Within r2SCAN, Na5IO6 (space group No. 12) is found to have a calculated density of 3.83 g/cm^3, a decomposition energy (negative if stable) of -195 meV atom⁻¹ and a cohesive energy of the solid of 3.44 eV atom⁻¹.

AgCdInS3 (space group No. 9) was studied in r2SCAN+rVV10, where its K0 equals 61 GPa.

Within r2SCAN shifted to the HSE06 gap, Sm2UN4 (space group No. 55) is found to have a refractive index extrapolated to infinite wavelength of 2.75, a high-frequency dielectric constant ε∞ of 7.58, a refractive index n (λ = 589 nm) of 2.96, an optical birefringence (λ → ∞) of 0.062, a birefringence Δn at 589 nm of 0.059 and an optical absorption edge at 1 μm⁻¹ (direct transitions only) of 2.82 eV.

Within HSE06, a neutral Si interstitial (Si_i) in SnGeSi4N8 (space group No. 82) (56-atom simulation cell) is found to have a calculated width of the largest electronic gap close to EF of 1.915 eV and a calculated electronic gap between occupied and empty levels of 1.915 eV.

amorphous Al59Si33Sr8 oxide was studied in r2SCAN+rVV10 (remark: a learned potential made the glass), where its phonon heat capacity Cv(500 K) in the harmonic approximation equals 0.919 kJ/(kg K) and its phonon heat capacity Cv(600 K) in the harmonic approximation equals 0.971 kJ/(kg K).

H2Si2O3 (space group No. 148) was studied in r2SCAN+rVV10, where its volume per atom equals 12 Å3/atom. As measured, it has a volume of 12.79 Å³/atom (100 K, diffraction).

Within r2SCAN, Mg3SiO4F2 norbergite (for T = 600 K) is found to have a frequency below which phonons contribute 50% of κL in 100 nm grains of 109 cm^-1 and a frequency below which phonons contribute 90% of κL in 100 nm grains of 276 cm^-1.

Hf3S5Te (space group No. 157) was studied in r2SCAN+D3(BJ), where its E_f equals -1.7 eV atom⁻¹.

CdZnS2 (space group No. 160) (under +3% shear between [0001] and [11-20]) was studied in PBEsol (remark: doubtful), where its low-frequency dielectric constant equals 10.

Ca2Au6Ge3 (space group No. 189) was studied in PBEsol + SOC, where its EPC constant λ equals 0.67, its relative contribution of the three lowest phonon branches to λ equals 27 %, its superconducting transition temperature equals 1.6 K, its anisotropic Tc equals 1.6 K, its Tc^McMillan equals 1.8 K and its Allen–Dynes Tc equals 1.9 K.

Within r2SCAN, Hf4CN (space group No. 74) is found to have an E_f of -1.0 eV atom⁻¹.

A randomly substituted solid solution of CaMn0.25Mo0.75O3 (space group No. 62) was studied in r2SCAN+U, where its mixing energy equals -19.3 meV atom⁻¹, its regular solution parameter Ω equals -0.514 eV per shared site, its calculated density equals 4.86 g/cm^3 and its excess volume relative to Vegard's law equals 2.9 %.

Pt3Al (space group No. 221) ((110)-plane biaxial strain: +1.6%, cell clamped out of plane) was studied in r2SCAN, where its average DOS within approximately ±0.2 eV of the Fermi level equals 0.682 states/eV per atom, its mean carrier speed at the Fermi energy equals 3.934 10⁵ m/s, its strain energy equals 12.70 meV atom⁻¹ and its half-trace of the in-plane stress tensor (compression negative) equals 8.264 GPa.

Hf4ZrZn (space group No. 123) was studied in r2SCAN, where its K0 equals 104 GPa.

NbMn8Fe3 (space group No. 156) was studied in PBEsol (remark: doubtful), where its volume per atom equals 11 Å3/atom.

Within r2SCAN, LaPd2GeSi (space group I4mm) is found to have a L* of 71, an a* of 0.00, a CIE b* of 6 and a CIELAB chroma of 6.